ReMnC [#186]
functional: r2SCAN
volume: 10.4 Å³ per atom

Zr2CSb [P63/mmc]
functional: r2SCAN
volume: 18.0 Å³ per atom

Fe$_{2}$OsCl$_{8}$ [#1]
functional: r²SCAN+U+rVV10
volume: 23.0 Å³ per atom

molybdenum monophosphide [#194]
functional: HISS
volume: 13.9 Å³ per atom
expt.: MoP (P-6m2): volume = 14.35 Å³/atom (diffraction)

LiCoP$_{3}$O$_{9}$ [#19]
functional: r²SCAN+U
volume: 11.0 Å³ per atom

AgPS3 [Immm]
functional: r²SCAN+SOC
volume: 24.6 Å³ per atom
expt.: AgPS3 (C2/m): volume = 21.13 Å³/atom (diffraction)

ScGe$_{2}$SbTe$_{5}$ [#156], under 2 GPa
functional: r²SCAN+rVV10
volume: 27.9 Å³ per atom

MgIrLi$_{2}$ [#123]
functional: PET-MAD-S 1.6 (machine-learned potential)
volume: 14.7 Å³ per atom

C16H17NO4SZn [P21]
functional: r²SCAN+rVV10
volume: 9.8 Å³ per atom

CaCu$_{2}$Zn$_{4}$ [#139]
functional: r2SCAN
volume: 15.2 Å³ per atom

elemental silver [#221], spin-unpolarized
functional: r2SCAN
volume: 17.6 Å³ per atom
expt.: Ag (Fm-3m): volume = 17.06 Å³/atom (diffraction)

FeNi$_{8}$Pt$_{2}$ [#12]
functional: r2SCAN
volume: 11.6 Å³ per atom

Ba$_{2}$SrTeO$_{6}$ [#225]
functional: r2SCAN
volume: 15.9 Å³ per atom

V$_{6}$CrCo [#200]
functional: r2SCAN
volume: 12.6 Å³ per atom

C$_{17}$H$_{9}$ClN$_{2}$O$_{2}$ [#2]
functional: r²SCAN+rVV10
volume: 10.4 Å³ per atom

Ge2As2S5 [P-3m1]
functional: r²SCAN+rVV10
volume: 19.9 Å³ per atom

Cs$_{3}$Pr$_{2}$PmSe$_{6}$ [#12]
functional: r²SCAN+rVV10
volume: 34.4 Å³ per atom

PtCu$_{3}$Al$_{6}$ [#156]
functional: PBEsol
volume: 15.0 Å³ per atom

BaMgAu2Zn [I-4m2]
functional: HSE12s+SOC
volume: 24.3 Å³ per atom

Hf$_{5}$C$_{4}$O [#166]
functional: r2SCAN
volume: 12.4 Å³ per atom

HgInAsS [#160]
functional: LDA
volume: 26.1 Å³ per atom

Pt$_{2}$Au$_{2}$Cu$_{3}$ [#2]
functional: r2SCAN
volume: 14.4 Å³ per atom

Bi$_{16}$Se$_{3}$ [#166]
functional: r²SCAN+D4
volume: 34.4 Å³ per atom

Heusler HfPd$_{2}$Sn [#225]
functional: vdW-DF3-opt2
volume: 17.6 Å³ per atom